DFT results

We ran r2SCAN on ordered Cd₀.₅Hg₀.₅Te (I-42d) (remark: doubtful: two programs disagree under PBEsol) and found that its direction-averaged CLTE at 300 K is 5.804 ×10⁻⁶ K⁻¹. We ran r2SCAN on the (001) surface of Zr23S32 (P1) (ending in Zr3S4 over ZrS4 and, on the other side, ending in Zr2S4 over 2 Zr) and found that its average surface energy is 0.61 J m-2 and its mean direction-averaged surface stress (tensile positive) is 1.0 N/m. We ran HSE06 on an AsRhS(100) slab (Pca2₁) (terminated by AsS over 2 Rh, from the bulk band edges) and found that its surface electron affinity χ is 4.14 eV. Measurements on unstrained GaS (P63/mmc) find a smallest direct gap of 2.92 eV (modulated reflectance at room temperature). When β-GaS (P63/mmc) (+3.38% shear strain between [1-100] and [11-20]) is calculated with HSE06+D3, the calculated minimum direct band gap is 2.796 eV, the elastic strain energy is 3.484 meV atom⁻¹ and the shear component of the stress tensor is 1.506 GPa. When K₂Na₂NpO₄ (C2/m) is calculated with r²SCAN+U, the atomic volume is 17.7 Å3/atom. We ran PBEsol on Ni2AgSn (Amm2) and found that its spectral reflectance at 589 nm is 49.21 %, its refractive index at a wavelength of 589 nm is 2.345, its imaginary part of the refractive index at 589 nm is 2.698, its refractive index at a wavelength of 193 nm is 1.484 and its imaginary part of the refractive index at 193 nm is 2.049. When CuHfSc₂ (P4/mmm) is calculated with r2SCAN, the mean net atomic charge of Sc from Bader analysis is 1.30 e, the mean net atomic charge of Hf from Bader analysis is -1.05 e and the mean net atomic charge of Cu from Bader analysis is -1.55 e. We ran QSGW with the vertex on Be2PoTe (I-42d) and found that its E_g (QSGW with vertex corrections) is 2.75 eV and its lowest direct QP bandgap (QSGW incl. vertex correction) is 2.77 eV. Experimentally, MgTe (F-43m) has a band gap of 3.6 eV. When rocksalt magnesium telluride is calculated with HSE06, the calculated minimum direct band gap is 3.10 eV. We ran AM05 on Bi₃BrO₄ (P4/mmm) and found that its formation energy is -1.20 eV/atom. We ran HSE06 on Zrᵢ migration in zincblende cadmium telluride (charge state +4) (remark: this method missed its lab check) and found that its ΔE_m for three-dimensional migration is 1.66 eV. When amorphous Si0.66B0.34O0.579N0.834 is calculated with r²SCAN+rVV10 (remark: a learned potential made the glass), the longitudinal acoustic velocity is 8.35 km s⁻¹ and the transverse sound velocity is 4.87 km s⁻¹. When NiRh₃Ti₄ (P4/mmm) is calculated with r2SCAN, the imaginary part of the interband dielectric function at 3 eV is 21 and the imaginary part of the interband dielectric function at 5 eV is 12. When AmCl₆Fr₂Rb (Fm-3m) is calculated with r²SCAN+rVV10 shifted to the HSE06 gap, the photon energy at which the direct absorption coefficient reaches 10 μm⁻¹ is 6.82 eV, the direct contribution to the absorption coefficient at 589 nm is 0.00 per μm and the ideal solar cell efficiency for a 0.5 μm thick absorber with direct absorption only is 0.6 %. We ran r²SCAN+rVV10 shifted to the HSE06 gap on Cl₈Na₂PaPb (P2/m) and found that its n (λ = 589 nm, E at 37° to a) is 1.70, its refractive index n along [010] at λ = 589 nm is 1.76 and its refractive index at 589 nm at 39° to the c axis is 1.78. When AlCu (Cm) is calculated with r2SCAN, the abs. cross section per particle volume (small sphere in water, 400–700 nm) is 8.0 μm²/μm³ and the abs. cross section per particle volume (small sphere in water, 700–1350 nm) is 2.7 μm²/μm³. We ran r²SCAN+rVV10 on Cs₂Hg₂NpSe₅ (P2/c) and found that its energy above hull (E_hull) is 0.0 meV atom⁻¹, its cohesive energy (E_coh) is 3.26 eV/atom, its density ρ is 6.56 g/cm³ and its formation energy E_f calculated with spin–orbit coupling (SOC) is -1.119 eV/atom. When Al₂Pt₂Sr (P4/nmm) is calculated with r2SCAN, the ⟨V_Bader⟩(Sr) is 17.6 Å³, the ⟨V_Bader⟩(Pt) is 32.7 Å³ and the ⟨V_Bader⟩(Al) is 7.9 Å³. We ran r²SCAN+rVV10 with HSE06 band edges on lithium substituting for cadmium in ordered Cd₀.₅Zn₀.₅Te (R3m) (growth conditions giving the lowest defect formation energy) and found that its formation energy at the VBM for charge state 0 is 0.77 eV and its formation energy at the VBM for charge state -1 is 0.84 eV. We ran r2SCAN on PtSmSn (Pnma) and found that its elastic constant C44 is 56.5 GPa, its elastic constant C55 is 45.1 GPa and its elastic constant C66 is 43.5 GPa. When Al₃CuRh (I4mm) is calculated with PBEsol, the electronic DOS in a window of about ±0.2 eV centered on the Fermi energy is 0.386 states/eV per atom. When a carbon-vacancy complex in α-germanium is calculated with r2SCAN (remark: at or just beyond a band edge in HSE06), the (-3/-4) charge transition level above the VBM is 0.62 eV. When La₂Pt₃RhSn₄ (P-4m2) (6 GPa) is calculated with LAK, the electronic DOS in a window of about ±0.2 eV centered on the Fermi energy is 0.539 states/eV per atom. When Ba3P2O2Se6 (P-3m1) (+1.5% biaxial strain in the (0001) plane) is calculated with r2SCAN, the strain component in the direction normal to (0001) is -0.713 %.